[HSE06] SnLiCsAs2 (I-4m2): calculated direct gap E_g^dir = 0.75 eV
[r2SCAN+U] WMn2O6 (P312): calculated direct gap E_g^dir = 1.77 eV
[HSE06] TiLi2Na2S4 (I-42m): calculated direct gap E_g^dir = 3.97 eV
[HSE06] Pb2MgWO6 (R3): calculated direct gap E_g^dir = 4.07 eV
[HSE06] Pb3CaF8 (Pm-3m): calculated direct gap E_g^dir = 5.77 eV, calculated band gap including spin-orbit coupling = 5.47 eV
[HSE06] Tl2GeTeO6 (R3): calculated direct gap E_g^dir = 3.92 eV, calculated density = 6.02 g/cm^3
[HSE06] Zn3SiSb2Te2 (P-4m2): calculated direct gap E_g^dir = 0.78 eV
[PBE] Ra(IO3)2 (C2/c): calculated direct gap E_g^dir = 3.64 eV
[HSEsol] HfTl2I6 (Fm-3m): calculated direct gap E_g^dir = 2.62 eV, calculated band gap including spin-orbit coupling = 2.38 eV, calculated density = 6.35 g/cm^3, formation energy with respect to competing phases = 55 meV atom⁻¹
[HSE06] lithium fluoroborate (I4_1/amd): calculated direct gap E_g^dir = 11.24 eV, calculated density = 2.55 g/cm^3, formation energy with respect to competing phases = 65 meV atom⁻¹ [expt.: LiBF4 (orthorhombic): density 1.967 g/cm³]
[HSE06] BeZn2Te3 (Cc): calculated direct gap E_g^dir = 2.82 eV, calculated density = 5.44 g/cm^3, formation energy with respect to competing phases = 12 meV atom⁻¹
[HSE06] KAsP2S6 (P2_1): calculated direct gap E_g^dir = 2.91 eV
[HSE06] Lu3Li3Te2O12 (R3): calculated direct gap E_g^dir = 5.09 eV, calculated density = 7.05 g/cm^3
[HSE06] HgLiO (R-3m): calculated direct gap E_g^dir = 2.06 eV
[r2SCAN+rVV10] RbAuSe2O8 (C2/m): calculated direct gap E_g^dir = 1.89 eV
[r2SCAN+U] NiF3 (P312): calculated direct gap E_g^dir = 1.68 eV
[PBE] KVI3 (P63/mmc): calculated direct gap E_g^dir = 1.29 eV
[r2SCAN] Li2MgPdO3 (Pmmn): calculated direct gap E_g^dir = 2.13 eV
[PBE] InYCaTe3 (Imm2): calculated direct gap E_g^dir = 0.66 eV
[HSE06] Sr2SF2 (P-3m1): calculated direct gap E_g^dir = 4.64 eV
[HSE06] rhodium vanadate (Pmmn): calculated direct gap E_g^dir = 1.12 eV
[HSE06] AlIn2I7 (P1): calculated direct gap E_g^dir = 2.91 eV
[HSE06+D3] matlockite-type calcium hydride bromide: calculated direct gap E_g^dir = 4.98 eV, calculated density = 3.66 g/cm^3, formation energy with respect to competing phases = -44 meV atom⁻¹ [expt.: density 3.38 g/cm³ (PbClF type, 298 K)]
[HSE06] cesium thorate (P6_3/mcm): calculated direct gap E_g^dir = 4.01 eV, calculated band gap including spin-orbit coupling = 3.54 eV
[HSE06] BePdS2 (P42/mmc): calculated direct gap E_g^dir = 2.21 eV
[r2SCAN+rVV10] BaPdF4 (P42/mmc): calculated direct gap E_g^dir = 1.10 eV
[HSE06] ZnSr2TeO6 (C2/m): calculated direct gap E_g^dir = 3.60 eV, calculated density = 6.13 g/cm^3, formation energy with respect to competing phases = 25 meV atom⁻¹ [expt.: band gap 4.14 eV (powder, 298 K, diffuse reflectance)]
[HSE06] BeSiO3 (Cc): calculated direct gap E_g^dir = 7.53 eV
[HSE06] Ba2TlO3Br (P-6m2): calculated direct gap E_g^dir = 3.39 eV
[HSE06] HgTlF3 (Pnma): calculated direct gap E_g^dir = 3.90 eV
[r2SCAN] TlCaCl3 (Pnma): calculated direct gap E_g^dir = 4.89 eV
[HSE06] SnCa2Sr3S6 (P1): calculated direct gap E_g^dir = 2.74 eV